First-principles data

Crystal; Symmetry; System; Theory; Remark; Result; lab value
Sn7GeAs8Se8; P2, #3; at 4 GPa; PET-OMat-S+D3(BJ) (machine-learned potential); -; lowest zone-center optical phonon frequency (negative if imaginary) 20.36 cm^-1; -
K3AuSeS; R3c, #161; -; r2SCAN meta-GGA; -; "lowest zone-center optical phonon frequency (negative if imaginary) 50.03 cm^-1; mean clamped-ion dielectric constant 3.432; zero-frequency electronic refractive index (directional average) 1.853; birefringence n_∥ − n_⊥ relative to the optic axis 0.342"; -
Sb2S2Se; R-3m; at 3 GPa; rev-vdW-DF2; -; lowest zone-center optical phonon frequency (negative if imaginary) 63.27 cm^-1; -
bromoform (CHBr3); P63, #173; at 4.5 GPa; HSE06+D3; -; lowest zone-center optical phonon frequency (negative if imaginary) 53.71 cm^-1; -
CdRhF6; R-3, #148; on the lattice of HgRhF6; r2SCAN meta-GGA; -; lowest zone-center optical phonon frequency (negative if imaginary) 111.7 cm^-1; -
Zr6Ti4CuAg; I4/mmm, #139; -; PET-MAD-S 1.6 (machine-learned potential); -; lowest zone-center optical phonon frequency (negative if imaginary) 75.88 cm^-1; -
delafossite AgAlO2; R-3m, #166; +2.4% biaxial strain in the (10-10) plane, other dimensions held; r2SCAN meta-GGA; -; "lowest zone-center optical phonon frequency (negative if imaginary) 99.32 cm^-1; mean clamped-ion dielectric constant 5.366; zero-frequency electronic refractive index (directional average) 2.316"; -
Ta2CrMn; P4/mmm, #123; -; SevenNet-0 (machine-learned potential); -; lowest zone-center optical phonon frequency (negative if imaginary) 82.73 cm^-1; -
Sc2Mn3Ir; R-3m; -; HSE06 hybrid DFT; doubtful: it relaxed to a cell whose proportions differ from the given one's by over 8%; lowest zone-center optical phonon frequency (negative if imaginary) 30.20 cm^-1; -
Ca2MgN6C6O6; R-3; -; GGA-PBEsol; -; "lowest zone-center optical phonon frequency (negative if imaginary) 116.8 cm^-1; mean clamped-ion dielectric constant 3.549; zero-frequency electronic refractive index (directional average) 1.884; birefringence n_∥ − n_⊥ relative to the optic axis -0.337"; -
γ-Mg2GeO4; -; -3% uniaxial strain along [001]; HISS; -; lowest zone-center optical phonon frequency (negative if imaginary) 206.4 cm^-1; -
Ir3Fe3Pd; Cmcm; -; MACE-MPA-0 (machine-learned potential); -; lowest zone-center optical phonon frequency (negative if imaginary) 52.20 cm^-1; -
Li3YAs2; P-3m1, #164; -; HSE06 hybrid DFT; -; lowest zone-center optical phonon frequency (negative if imaginary) 129.8 cm^-1; -
CaZn2P2; P-3m1, #164; -3% biaxial strain in the (0001) plane; GGA-PBEsol; -; "lowest zone-center optical phonon frequency (negative if imaginary) 91.29 cm^-1; Tr(κ_L)/3 at 300 K 7.678 W/m·K; phonon thermal conductivity perpendicular to the c-axis at 300 K 8.834 W/m·K; isotopically pure lattice thermal conductivity κ_pure at 300 K, averaged over x, y and z 7.923 W/m·K"; unstrained CaZn2P2 (P-3m1): thermal conductivity 3.3 W/(m K) (295 K, experimental lattice thermal conductivity)
InSbSeTe2; C2/m, #12; +2% uniaxial strain along [010]; MACE-MPA-0+D3(BJ) (machine-learned potential); -; lowest zone-center optical phonon frequency (negative if imaginary) 36.27 cm^-1; -
SrN2; C2/c, #15; -; GGA-PBEsol; -; lowest zone-center optical phonon frequency (negative if imaginary) 116.2 cm^-1; -
Ta2Se; P4/nmm; +1% biaxial strain in the (001) plane; HSE06+D3(BJ); -; lowest zone-center optical phonon frequency (negative if imaginary) 58.87 cm^-1; -
BaSrPtGa; R3m, #160; at 2 GPa; GGA-PBEsol; -; lowest zone-center optical phonon frequency (negative if imaginary) 62.84 cm^-1; -
Rb2KTlCl4; P2/m, #10; -; r2SCAN meta-GGA; -; "lowest zone-center optical phonon frequency (negative if imaginary) 35.74 cm^-1; mean clamped-ion dielectric constant 2.602; zero-frequency electronic refractive index (directional average) 1.613"; -
Na2Fe2OSe2; I4/mmm, #139; -; r2SCAN meta-GGA; -; lowest zone-center optical phonon frequency (negative if imaginary) 77.01 cm^-1; -
VCrIr3Mn3; P-6m2, #187; +1% uniaxial strain along [11-20]; GGA-PBEsol; -; lowest zone-center optical phonon frequency (negative if imaginary) 106.0 cm^-1; -
MgZn4SeTe4; Imm2; -; MACE-MPA-0 (machine-learned potential); -; lowest zone-center optical phonon frequency (negative if imaginary) 37.32 cm^-1; -
Ge2RuNbO6; R3, #146; -; rVV10; -; lowest zone-center optical phonon frequency (negative if imaginary) -157.8 cm^-1; -
YIn3GaN5; R3m; -; GGA-PBEsol; -; lowest zone-center optical phonon frequency (negative if imaginary) 39.06 cm^-1; -